At the WC level, the (10-10) surface of RhPd2In6 [P-3m1] (7.8 Å film) (remark: doubtful) shows a density of states within about 0.2 eV of the Fermi level of 0.494 states/eV per atom.
At the GGA-PBEsol level, Ca2MgCu2 [Immm] shows a density of states within about 0.2 eV of the Fermi level of 0.597 states/eV per atom, a shear modulus (Hill average) of 19.41 GPa, a Young's modulus (Hill average) of 50.67 GPa, a Poisson's ratio (Hill average) of 0.305, a longitudinal speed of sound in a polycrystal of 4.470 km/s and a transverse speed of sound in a polycrystal of 2.368 km/s.
According to revTPSS, CuRhMg₄ [I422] (under +4.5% shear between [110] and [001]) has a density of states within about 0.2 eV of the Fermi level of 0.253 states/eV per atom.
According to r²SCAN, Pb₃Ni₂IrLa₃ [P-62m] ((0001) plane strained biaxially by -0.75%) has a density of states within about 0.2 eV of the Fermi level of 0.450 states/eV per atom, an energy relative to the unstrained cell of 1.020 meV/atom and a mean in-plane stress, positive in tension of -0.943 GPa.
According to GFN1-xTB (tight binding), molybdenum sesquisulfide [P2₁/m] (ε_[010] = +1%, uniaxial) (remark: doubtful: it relaxed to a cell whose proportions differ from the given one's by over 8%) has a density of states within about 0.2 eV of the Fermi level of 0.266 states/eV per atom, an energy relative to the unstrained cell of 0.452 meV/atom and a uniaxial stress, positive in tension of 1.043 GPa.
At the rev-vdW-DF2 level, GaAgSc₂ [P4/mmm] shows a density of states within about 0.2 eV of the Fermi level of 0.987 states/eV per atom.
At the rev-vdW-DF2 level, CuTi₃Zr₃Se₂ [P-62m] shows a density of states within about 0.2 eV of the Fermi level of 0.566 states/eV per atom.
According to WC, TiTa [P4/nmm] has a density of states within about 0.2 eV of the Fermi level of 1.799 states/eV per atom and a mean Fermi velocity of 3.360 10⁵ m/s.
At the GGA-PBEsol level, Al₂HgNi₃ [P4/mmm] shows a density of states within about 0.2 eV of the Fermi level of 0.466 states/eV per atom.
At the r2SCAN+SOC level, L12 Fe₃Ge (-3% axial strain along [111] at fixed cross-section) shows a density of states within about 0.2 eV of the Fermi level of 0.411 states/eV per atom, a largest spin moment on one atom of 2.656 μB and a largest orbital moment on one atom, in size of 0.050 μB. As measured, unstrained Fe3Ge (Pm-3m) has an ordered moment of 2.2 μB (for Fe, magnetization and Mossbauer spectroscopy).
At the rSCAN level, Ti₂ScN₃ [Immm] shows a density of states within about 0.2 eV of the Fermi level of 0.347 states/eV per atom.
At the GGA-PBEsol level, MnCrW₂ [Fm-3m] (at the lattice parameters of Nb₂CrMn) shows a density of states within about 0.2 eV of the Fermi level of 0.902 states/eV per atom, a mean Fermi velocity of 3.047 10⁵ m/s, a spin polarisation near the Fermi level of 12.23 %, a shear modulus (Hill average) of 102.8 GPa, a Young's modulus (Hill average) of 268.4 GPa and an elastic constant C11 of 383.0 GPa.